Simulation summary

According to r2SCAN+U, Y₂MgCoO₆ in No. 14 (remark: without LO-TO splitting) has a highest Γ-point phonon frequency of 667 cm⁻¹. At the r²SCAN level, SC16 GaAs in Pa-3 (remark: without LO-TO splitting) shows a highest Γ-point phonon frequency of 254 cm⁻¹. Experiment gives GaAs (F-43m) a highest zone-centre phonon of 269 cm⁻¹ (far-infrared ellipsometry). At the PET-OMat-S (machine-learned potential) level, Fe₄Co₂PdNi₃ in No. 38 (remark: without LO-TO splitting) shows a highest Γ-point phonon frequency of 274 cm⁻¹. According to PET-OMat-S (machine-learned potential), Y₃GeTe₂ in No. 12 (remark: without LO-TO splitting) has a highest Γ-point phonon frequency of 190 cm⁻¹. According to GGA-PBEsol, Gd₃NbO₇ in No. 20 (remark: without LO-TO splitting) has a highest Γ-point phonon frequency of 829 cm⁻¹. At the PET-MAD-S 1.6+D3(BJ) (machine-learned potential) level, tellurium disulfide in No. 5 (+2.25% shear strain between [001] and [010]) (remark: doubtful: it relaxed to a cell whose proportions differ from the given one's by over 8%; without LO-TO splitting) shows a highest Γ-point phonon frequency of 413 cm⁻¹. At the DFT-LDA level, SnSi₃CGe₃ in No. 25 (remark: without LO-TO splitting) shows a highest Γ-point phonon frequency of 728 cm⁻¹. According to r²SCAN, AuAlSiO₄ in No. 161 (remark: without LO-TO splitting) has a highest Γ-point phonon frequency of 1120 cm⁻¹. According to r²SCAN, ZnAs2 in I4122 (remark: without LO-TO splitting) has a highest Γ-point phonon frequency of 267 cm⁻¹. According to GGA-PBEsol, HfTaF6 in Fm-3m (remark: doubtful: a missing or small moment may come from starting with too little spin, or none; without LO-TO splitting) has a highest Γ-point phonon frequency of 541 cm⁻¹. At the r2SCAN+D3(BJ)-ATM level, AgLiSn₂Br₆ in No. 146 (on the lattice of NaLiSn2Br6) (remark: without LO-TO splitting) shows a highest Γ-point phonon frequency of 215 cm⁻¹. According to r2SCAN+U, MoPO₄ in No. 63 (remark: without LO-TO splitting) has a highest Γ-point phonon frequency of 1207 cm⁻¹. At the HSE level, Mg2GeO4 in Imma (+1% uniaxial strain along [001]) (remark: without LO-TO splitting) shows a highest Γ-point phonon frequency of 810 cm⁻¹. Experiment gives unstrained Mg2GeO4 (Fd-3m) a highest zone-centre phonon of 777 cm⁻¹ (powder, Raman). At the GFN1-xTB (tight binding) level, zirconium triselenide in No. 11 (-1.5% biaxial strain in the (001) plane) (remark: without LO-TO splitting) shows a highest Γ-point phonon frequency of 239 cm⁻¹. Measurements on unstrained ZrSe3 (P21/m) find a highest zone-centre phonon of 302 cm⁻¹ (298 K, Ag mode, Raman). According to r²SCAN, A15 V3Pd in Pm-3n (remark: without LO-TO splitting) has a highest Γ-point phonon frequency of 284 cm⁻¹. At the r²SCAN level, Ag₄Ti₂S₂Te₃Se in No. 1 (remark: without LO-TO splitting) shows a highest Γ-point phonon frequency of 378 cm⁻¹. According to r²SCAN, Na3LiSr2O4 in Cm (+2% biaxial strain in the (100) plane, other dimensions held) (remark: without LO-TO splitting) has a highest Γ-point phonon frequency of 461 cm⁻¹. According to r²SCAN, Sr₃BiO₆ in No. 148 (remark: without LO-TO splitting) has a highest Γ-point phonon frequency of 572 cm⁻¹. At the r²SCAN level, ordered In₀.₂₅Ga₀.₇₅P in No. 160 (remark: without LO-TO splitting) shows a highest Γ-point phonon frequency of 385 cm⁻¹. At the GGA-PBEsol level, ZrMoSiGe in No. 25 (remark: without LO-TO splitting) shows a highest Γ-point phonon frequency of 375 cm⁻¹. At the r²SCAN level, CsAs4F13 in I-4 (remark: without LO-TO splitting) shows a highest Γ-point phonon frequency of 681 cm⁻¹. At the r2SCAN+rVV10 level, Ca₅As₄ in No. 64 (remark: without LO-TO splitting) shows a highest Γ-point phonon frequency of 248 cm⁻¹. At the rev-vdW-DF2 level, KHSe in I4mm (remark: without LO-TO splitting) shows a highest Γ-point phonon frequency of 2318 cm⁻¹. At the r²SCAN level, HfS in I41md (remark: without LO-TO splitting) shows a highest Γ-point phonon frequency of 361 cm⁻¹. At the GGA-PBEsol level, CaLaYAg in No. 99 (remark: without LO-TO splitting) shows a highest Γ-point phonon frequency of 153 cm⁻¹. At the r2SCAN+rVV10 level, CoI₃ in No. 148 (remark: without LO-TO splitting) shows a highest Γ-point phonon frequency of 249 cm⁻¹. According to PET-MAD-S 1.6 (machine-learned potential), cubic Laves phase TiCo₂ (+1.8% shear strain between [001] and [110]) (remark: without LO-TO splitting) has a highest Γ-point phonon frequency of 401 cm⁻¹. According to r²SCAN, Mg₄LaY in No. 216 (-4.5% biaxial strain in the (110) plane, other dimensions held) (remark: without LO-TO splitting) has a highest Γ-point phonon frequency of 363 cm⁻¹. At the r2SCAN+rVV10 level, Cd5Se4S in P3m1 (remark: without LO-TO splitting) shows a highest Γ-point phonon frequency of 290 cm⁻¹. At the HSE level, CaCu₂SiSe₂Te₂ in No. 5 (remark: without LO-TO splitting) shows a highest Γ-point phonon frequency of 396 cm⁻¹. At the DFT-LDA level, Ga₂AlAsSb₂ in No. 156 (remark: without LO-TO splitting) shows a highest Γ-point phonon frequency of 334 cm⁻¹. According to r²SCAN, sodium cadmium sulfate in No. 15 (remark: without LO-TO splitting) has a highest Γ-point phonon frequency of 1163 cm⁻¹.